| Compound | Symmetry | Case | Method | Volume per atom [A^3/atom] | experiment |
|---|---|---|---|---|---|
| monoclinic Cs2SrPbSn3 | P2_1/m | - | r²SCAN | 43 | - |
| AlCu | R-3m | - | r²SCAN | 13 | AlCu (C2/m): volume = 14.03 Å³/atom (diffraction) |
| hexagonal BaCdBi | P-6m2 | - | r2SCAN+rVV10 | 36 | - |
| 3R-LaCuO2 | - | - | SevenNet-l3i5 (machine-learned potential) | 18 | volume = 18.10 Å³/atom (diffraction) |
| tetragonal Li2CN2 | I4/mmm | -1.5% biaxial strain in the (001) plane | PBEsol | 11 | unstrained Li2CN2 (I4/mmm): volume = 11.78 Å³/atom (diffraction) |
| monoclinic CaHBO3 | P2_1 | - | r²SCAN | 11 | CaHBO3 (P21/c): volume = 10.61 Å³/atom (diffraction) |
| LaRh3Ir2 | P6/mmm | no spin | r²SCAN | 18 | - |
| PtCd3 | P4/mmm | - | r²SCAN | 19 | - |
| monoclinic C2H4O2Se | P2_1 | - | r2SCAN+D3 | 12 | - |
| trigonal GaAl2NP2 | P3m1 | - | PBEsol | 17 | - |
| trigonal RbHfOF3 | P-3m1 | - | HSE06 | 15 | - |
| orthorhombic ReFeP | Pnma | - | r²SCAN | 12 | - |
| rhombohedral Na2Hf(OH)6 | R-3 | - | r2SCAN+rVV10 | 9 | volume = 9.84 Å³/atom (diffraction) |
| YBi2O4I | P4/mmm | - | r2SCAN+rVV10 | 18 | volume = 18.14 Å³/atom (diffraction) |
| orthorhombic CaRe2O7 | Cmc2_1 | - | r²SCAN | 12 | - |
| rhombohedral Cd4SeTe3 | R3m | - | PET-OMat-S+D3(BJ) (machine-learned potential) | 33 | - |
| B2 MgSc | Pm-3m | - | PBEsol | 23 | - |
| witherite (BaCO3) | Pnma | - | HSE06 | 15 | volume = 15.23 Å³/atom (298 K, diffraction) |
| hexagonal Lu | P6_3/mmc | - | PBE | 29 | volume = 29.69 Å³/atom (diffraction) |
| tetragonal KPd2P2 | I4/mmm | no spin | r²SCAN | 21 | - |
| cubic Ti | Fm-3m | - | MEAM (force field) | 18 | Ti (P63/mmc): volume = 17.66 Å³/atom (diffraction) |
| MgSeO4 | Cmcm | no spin | r²SCAN | 12 | - |
| wurtzite CdSe | P63mc | at 2 GPa | PBE | 29 | CdSe (P63mc) at ambient pressure: volume = 28.05 Å³/atom (diffraction) |
| Ba(ClO4)2 | C2/m | - | r²SCAN | 14 | Ba(ClO4)2 (Fddd): volume = 13.84 Å³/atom (298 K, diffraction) |